* α-calcium: r²SCAN+D3 longitudinal wave velocity vl 4.38 km s⁻¹, transverse sound velocity 2.40 km s⁻¹, θD 219 K; vs measured: longitudinal speed of sound = 4.39 km/s, transverse speed of sound = 2210 m/s (fcc (A1), 348 K), Debye temperature = 230 K (fcc, 298 K, calorimetric)
* hcp cobalt: DFT-LDA longitudinal wave velocity vl 6.81 km s⁻¹, transverse sound velocity 3.70 km s⁻¹, θD 569 K; vs measured: longitudinal speed of sound = 5.88 km/s (293 K), transverse speed of sound = 3.049 km/s (298 K), Debye temperature = 385 K (hex)
* H-phase Ti2CS: AM05 longitudinal wave velocity vl 9.01 km s⁻¹, transverse sound velocity 5.51 km s⁻¹, θD 787 K; vs measured: longitudinal speed of sound = 8180 m/s (polycrystal), transverse speed of sound = 5.2 km/s (hexagonal 211 MAX phase, ceramic, 300 K, ultrasonic echo-pulse), Debye temperature = 611 K (211 MAX phase, calorimetric)
* amorphous silicon boron aluminum oxynitride (Si0.57B0.31Al0.12O1.411N0.249): r²SCAN+rVV10 (remark: a learned potential made the glass) longitudinal wave velocity 6.27 km s⁻¹, transverse sound velocity 3.64 km s⁻¹
* hexagonal WC (P-6m2): RPBE longitudinal wave velocity vl 6.96 km s⁻¹, transverse sound velocity 4.24 km s⁻¹, θD 631 K; vs measured: longitudinal speed of sound = 6655 m/s, transverse speed of sound = 4.4 km/s (ceramic, 98.5% dense, sound velocity measurement), Debye temperature = 493 K (hexagonal, calorimetric, computed per mole of metal atoms, not per mole of all atoms, low-temperature specific heat)
* amorphous Si82B18 oxide: r²SCAN+rVV10 (remark: a learned potential made the glass; the cells have voids) longitudinal wave velocity 5.50 km s⁻¹, transverse sound velocity 3.27 km s⁻¹
* Ca3Al2Si3O12 (Ia-3d): MS2 longitudinal wave velocity vl 9.28 km s⁻¹, transverse sound velocity 5.43 km s⁻¹, θD 822 K; vs measured: longitudinal speed of sound = 9.31 km/s (grossular, 298 K, Voigt-Reuss-Hill average), transverse speed of sound = 5.498 km/s (295 K, Voigt-Reuss-Hill average of measured elastic constants), Debye temperature = 824 K (grossular garnet, 300 K)